With r2SCAN, we obtain for intermetallic Li₈Mg (space group I4/mmm, no. 139) a phonon-limited resistivity at 300 K along the best direction in r2SCAN, with any correction for spin-orbit coupling of 12.30 μΩ cm.
With PBEsol, we obtain for Au7Ge (space group Fm-3m) a bulk modulus of 157 GPa.
Calculations on Ba3MnSn2O9 (space group P-3m1) with r2SCAN+U and HSE06 yield a strongest infrared line of 238 cm-1, a strongest infrared line's intensity of 5669 km/mol, a total infrared intensity of 16181 km/mol and a highest polar longitudinal frequency of 760 cm-1.
With r2SCAN, we obtain for monoclinic silver carbonate a bulk modulus of 65 GPa.
With r2SCAN, we obtain for SrPd2Al8 (space group C2/m) a mean Bader basin volume (Sr) of 18.4 Å³, a mean Bader basin volume (Pd) of 32.5 Å³ and a mean Bader basin volume (Al) of 14.5 Å³.
With r2SCAN+U, we obtain for the radium cobalt oxide Ra₃CoO₅ (space group I4/mcm, no. 140) a hole mass (in the ab plane) of 0.86 m_e.
With r2SCAN, we obtain for ZnPu2F8 (space group C2/m) a nearest neighbours (Zn–F) of 1.91 Å and a nearest neighbours (Pu–F) of 2.22 Å.
With r2SCAN+rVV10, we obtain for the zinc beryllium telluride Zn₃BeTe₄ (space group P4̄3m, no. 215) a rms displacement along one axis at 0 K (Zn) of 0.049 Å, a rms displacement along one axis at 0 K (Be) of 0.073 Å and a rms displacement along one axis at 0 K (Te) of 0.038 Å.
With PBEsol, we obtain for the barium copper selenide BaCu₂Se₂ (space group I4/mmm, no. 139) a formation energy of -0.90 eV per atom.
Calculations on BaSb2O6 (space group P4/mmm) with MACE-MPA-0 (machine-learned potential) yield a formation energy of -1.83 eV per atom.
With r2SCAN+rVV10, we obtain for ZrGeO3 (space group R-3) a bulk modulus of 43 GPa.
With HSE06, we obtain for the yttrium molybdenum nitride YMoN₃ (space group Ama2, no. 40) a volume of 14.5 Å³ per atom.
Calculations on the yttrium scandium vanadium oxide YScV₂O₈ (space group I4̄m2, no. 119) with r2SCAN yield an electron Frohlich coupling of 2.70, an electron polaron binding of 186 meV, an electron polaron mass of 2.0 m_e, a hole Frohlich coupling of 5.42, a hole polaron binding of 389 meV and a mean longitudinal polar phonon of 66 meV.
With r2SCAN with spin–orbit coupling, we obtain for the copper scandium chromium oxide Cu₂ScCrO₄ (space group P3̄m1, no. 164) an orbital moments (spins along c, Cr) of -0.026 μB and an orbital moments (spins along a, Cr) of -0.025 μB.
Calculations on molybdenum tribromide (MoBr₃) (space group Pmmn, no. 59) with vdW-DF-cx yield a calculated least direct gap of 1.16 eV.
With r2SCAN, we obtain for intermetallic LaAgIn₆ (space group P4/mmm, no. 123) a density of 7.37 g/cm³.
With SevenNet-0 (machine-learned potential), we obtain for Ca4AuCu (space group I422) (+2% biaxial strain in the (001) plane, other dimensions held) (remark: without LO-TO splitting) a highest zone-center phonon frequency of 151 cm⁻¹.
With r2SCAN, we obtain for the mercury phosphide HgP₂ (space group P4₃2₁2, no. 96) a bulk modulus of 64 GPa.
Calculations on the vanadium iridium germanide VIrGe (space group P6̄m2, no. 187) with r2SCAN yield a states at Fermi level with spin-orbit coupling of 0.62 per eV per atom.
Calculations on C₂₀H₃₂CdN₄O₆S₂ (space group P1̄, no. 2) with r2SCAN+rVV10 yield a nearest neighbours (N–H) of 1.02 Å, a nearest neighbours (H–C) of 1.08 Å, a nearest neighbours (C–C) of 1.39 Å, a nearest neighbours (O–S) of 1.46 Å and a nearest neighbours (N–Cd) of 2.32 Å.
In the lab, MoIr (Pmma) shows a volume of 14.64 Å³/atom (diffraction). Calculations on intermetallic MoIr (space group P4/mmm, no. 123) with r2SCAN yield a volume of 14.8 Å³ per atom.
With r2SCAN, we obtain for intermetallic Hf₃Rh₂Pd (space group Cmmm, no. 65) an interband ε2 (0.5 eV) of 77, an interband ε2 (0.75 eV) of 33, an interband ε2 (1 eV) of 21, an interband ε2 (1.25 eV) of 13, an interband ε2 (1.5 eV) of 10 and an interband ε2 (2 eV) of 8.5.
With PBEsol, we obtain for intermetallic VNiGa₂ (space group P4/mmm, no. 123) an elastic constant C13 of 158.8 GPa, an elastic constant C33 of 196.5 GPa, an elastic constant C44 of 112.5 GPa, a Drude plasma energy (mean over directions) of 4.148 eV, a Drude plasma energy (in the basal plane) of 4.012 eV and a Drude plasma energy (along c) of 4.407 eV.
Calculations on BaH₄I₂O₁₀·2H₂O (space group C2/c, no. 15) with r2SCAN yield an energy above hull of 48 meV/atom, a cohesive energy of 3.44 eV/atom, a density of 4.09 g/cm³ and a formation energy with spin-orbit coupling of -0.938 eV/atom.